tetragonal LuBiO2Cl2 (space group #99); r2SCAN+rVV10; volume: 17.1 Å³/atom
NaCl-type barium sulfide, +0.5% biaxial strain in the (001) plane; r²SCAN; volume: 33.4 Å³/atom [lab value: unstrained BaS (Fm-3m): volume 32.58 Å³/atom (diffraction)]
monoclinic AgSbS2 (silver antimony sulfide) (space group #15); r2SCAN+rVV10; volume: 21.7 Å³/atom [lab value: AgSbS2 (Cc): volume 23.17 Å³/atom (diffraction)]
monoclinic Zr2CoSi2 (space group #12); r²SCAN; volume: 16.0 Å³/atom
orthorhombic BaCuF4 (space group #36); PBE; volume: 15.2 Å³/atom [lab value: volume 14.46 Å³/atom (diffraction)]
monoclinic Sn2OF2 (space group #12); HSE06+D3; volume: 18.1 Å³/atom [lab value: volume 18.87 Å³/atom (diffraction)]
rhombohedral ScAlN2 (space group #160), -1.6% uniaxial strain along [1-100]; PBEsol; volume: 12.2 Å³/atom
hexagonal Pt2HfSi (space group #194); r²SCAN; volume: 16.5 Å³/atom
zinc-blende cadmium sulphide, +4.5% biaxial strain in the (001) plane; Stillinger-Weber (force field); volume: 26.2 Å³/atom [lab value: unstrained CdS (F-43m): volume 24.81 Å³/atom (diffraction)]
zinc-blende aluminum arsenide (space group #216), at 1 GPa; r²SCAN; volume: 22.7 Å³/atom [lab value: AlAs (F-43m) at ambient pressure: volume 22.67 Å³/atom (diffraction)]
CuInTeS (space group I212121); r2SCAN+rVV10; volume: 25.1 Å³/atom
tetragonal Al (aluminum) (space group #139); PET-MAD-S 1.6 (machine-learned potential); volume: 15.9 Å³/atom [lab value: Al (Fm-3m): volume 16.60 Å³/atom (diffraction)]
orthorhombic TiCoSi (space group #62); PBE; volume: 13.0 Å³/atom
zinc-blende InSb (space group F-43m); PBEsol; volume: 34.7 Å³/atom [lab value: volume 34.12 Å³/atom (diffraction)]
zinc-blende cadmium telluride, +1.5% biaxial strain in the (001) plane; Stillinger-Weber (force field); volume: 34.5 Å³/atom [lab value: unstrained CdTe (F-43m): volume 34.01 Å³/atom (diffraction)]
Hf3Ti (space group Pm-3m); PBE; volume: 21.3 Å³/atom
KLaS2 (space group R-3m); PBEsol; volume: 28.2 Å³/atom [lab value: volume 28.79 Å³/atom (300 K, diffraction)]
KNa2CuGe4 (space group Pmmn); PBE; volume: 25.4 Å³/atom
orthorhombic Sr3P2N3 (space group #64); r²SCAN; volume: 18.7 Å³/atom
tetragonal ScOsGaAl (space group #129); r²SCAN; volume: 15.3 Å³/atom
Ti9N (space group P6322); r²SCAN; volume: 16.0 Å³/atom
monoclinic Ca3MgSi2O8 (tricalcium magnesium disilicate) (space group #15); r²SCAN; volume: 11.7 Å³/atom [lab value: volume 11.76 Å³/atom (293 K, diffraction)]
NbTaAl2 (space group I4/mmm); PBEsol; volume: 16.4 Å³/atom
cubic InAl3Sb4 (space group #215); optB88-vdW; volume: 31.9 Å³/atom
zinc-blende indium phosphide (space group #216), -1.5% uniaxial strain along [111]; PBE+D3(BJ); volume: 25.3 Å³/atom [lab value: unstrained InP (F-43m): volume 25.41 Å³/atom (diffraction)]
tetragonal Pt2Cd2TlIn (space group #115); PBE; volume: 23.0 Å³/atom
trigonal Sr2PdC3 (space group #156); r²SCAN; volume: 21.1 Å³/atom
zinc-blende cadmium selenide (space group #216); Stillinger-Weber (force field); volume: 27.7 Å³/atom [lab value: CdSe (P63mc): volume 28.05 Å³/atom (diffraction)]
beta-cristobalite silica (space group #122), at 8 GPa; r²SCAN; volume: 11.7 Å³/atom [lab value: SiO2 (P3221) at ambient pressure: volume 12.58 Å³/atom (298 K, diffraction)]
rock-salt tantalum carbide, +0.5% biaxial strain in the (001) plane; PBEsol; volume: 11.0 Å³/atom [lab value: unstrained TaC (Fm-3m): volume 11.04 Å³/atom (diffraction)]
wurtzite zinc sulphide (space group #186), +2% biaxial strain in the (0001) plane; PET-OMat-S (machine-learned potential); volume: 20.8 Å³/atom [lab value: unstrained ZnS (P63mc): volume 19.81 Å³/atom (diffraction)]
Heusler ScCu2In; LDA; volume: 15.2 Å³/atom [lab value: volume 16.09 Å³/atom (diffraction)]